Calculated properties

Formula; Symmetry; Case; expt.; Theory; Remark; Result
ThNiSn; F-43m; -; -; r2SCAN+rVV10; -; "density 9.74 g/cm³; energy above competing phases -93 meV/atom; cohesive energy 5.64 eV/atom"
IrPdCuGa; F-43m; +2% isotropic strain within the (001) plane; -; PET-MAD-S 1.6 (machine-learned potential); -; lowest optical phonon at the zone centre (negative if imaginary) 134.1 cm⁻¹
MnFe5Rh6; Cmmm; -; -; r2SCAN; -; "mean Bader charge (Mn) 0.80 e; mean Bader charge (Fe) 0.69 e; mean Bader charge (Rh) -0.70 e"
Ra2MoF8; C2/m; -; -; r2SCAN+U shifted to the HSE06 gap; -; "refractive index at 589 nm (along b) 1.53; refractive index at 589 nm (at 42° from c) 1.56; refractive index at 589 nm (at 23° from a) 1.58"
NaInMo2O8; P-1; -; -; r2SCAN; -; "shear modulus 15.1 GPa; Young's modulus 39.8 GPa; Poisson ratio 0.32; density 4.03 g/cm³; hydrostatic bulk modulus 27.9 GPa; universal anisotropy index 5.9"
Ti2NbPd; P4/mmm; -; -; r2SCAN; -; "states at the Fermi level per eV per atom of its element (Ti 3d) 0.85; states at the Fermi level per eV per atom of its element (Nb 4d) 0.78; states at the Fermi level per eV per atom of its element (Pd 4d) 0.16"
BaHf2F10; C2/c; -; -; r2SCAN; -; "energy above hull 12 meV/atom; cohesive energy 5.95 eV/atom; density 5.75 g/cm³; formation energy with spin-orbit coupling -4.132 eV/atom"
BiBr3; C2/m; -; -; HSE06; -; "electronic permittivity 4.49; refractive index 2.12; birefringence 0.246; reflectance below the gap 0.129; electronic polarisability 18.1 Å³ per formula unit"
GeSeS; P2/m; -; -; rVV10; -; lowest optical phonon at the zone centre (negative if imaginary) 75.04 cm⁻¹
P42/nmc HfO2(100), distorted by relaxation, on Fm-3m Ag(110); -; -; -; r2SCAN+rVV10; this method missed its lab check; electronic permittivity of the film along the normal 4.89
beta-SbO2; C2/c; -; SbO2 (Pna21): band gap 3.26 eV (powder, UV-vis absorption at room temperature); r2SCAN+rVV10; -; calculated least direct gap 2.96 eV
BaCa2S3; P-3m1; -; -; r2SCAN+rVV10; -; "electron mass (in the ab plane) 0.43 m_e; electron mass (along c) 0.48 m_e"